Calculated properties

compound  space group  system  theory  result  experimental value
ordered Zr0.5Ti0.5S2  P2/m, no. 10  +3% biaxial strain parallel to (100)  HLE17  computed min. direct gap 0.705 eV  -
AgGaSe2  P42/m, no. 84  lattice fixed to that of AuGaSe2  HSE  computed min. direct gap 3.669 eV; median of the optical transition energies 6.727 eV  unstrained AgGaSe2 (I-42d): band gap 1.83 eV (direct)
RhAl3S6  R-3, no. 148  uniaxial strain ∥ [0001]: +1.6%, transverse dimensions constant  GGA-PBEsol  computed min. direct gap 1.038 eV  -
ScInAlN3  P3m1  -1% biaxial strain in the (0001) plane  HSE  computed min. direct gap 3.443 eV; E_strained − E_unstrained 3.854 meV atom⁻¹; mean biaxial stress (tension positive) -5.529 GPa  -
HfZr3S8  R-3m  sheet, 2 layers  HSE06+D3  computed min. direct gap 1.871 eV  -
AgGaSTe  Ima2, no. 46  under 4.5 GPa  TASK  computed min. direct gap 1.202 eV  -
PbCdSn2Se4  C2/m, no. 12  -  r²SCAN  computed min. direct gap 0.824 eV  -
α-quartz SiO2  P3221, no. 154  shear strain of +2.4% between the [11-20] and [0001] directions  DD-RSH-CAM  computed min. direct gap 11.08 eV; median of the optical transition energies 18.94 eV  unstrained SiO2 (P42/mnm): optical gap 8.75 eV (single crystal, 290 K, optical absorption threshold)
CdSbSe2I  C2/m, no. 12  (110) surface, 7.9 Å thin film  HISS+SOC  computed min. direct gap 2.674 eV  -
Sc6AlN7  Immm, no. 71  +1.6% biaxial strain parallel to (001)  HSE12s  computed min. direct gap 1.667 eV; E_strained − E_unstrained 9.061 meV atom⁻¹; mean biaxial stress (tension positive) 8.170 GPa  -
C6H22Br4N2Sn  P-1, no. 2  under 4 GPa  r2SCAN+D3(BJ)  computed min. direct gap 4.659 eV  -
Sr3Ti2SnO9  P-3m1  -3.6% uniaxial strain along [11-20], other dimensions held  DD-RSH-CAM  computed min. direct gap 5.805 eV  -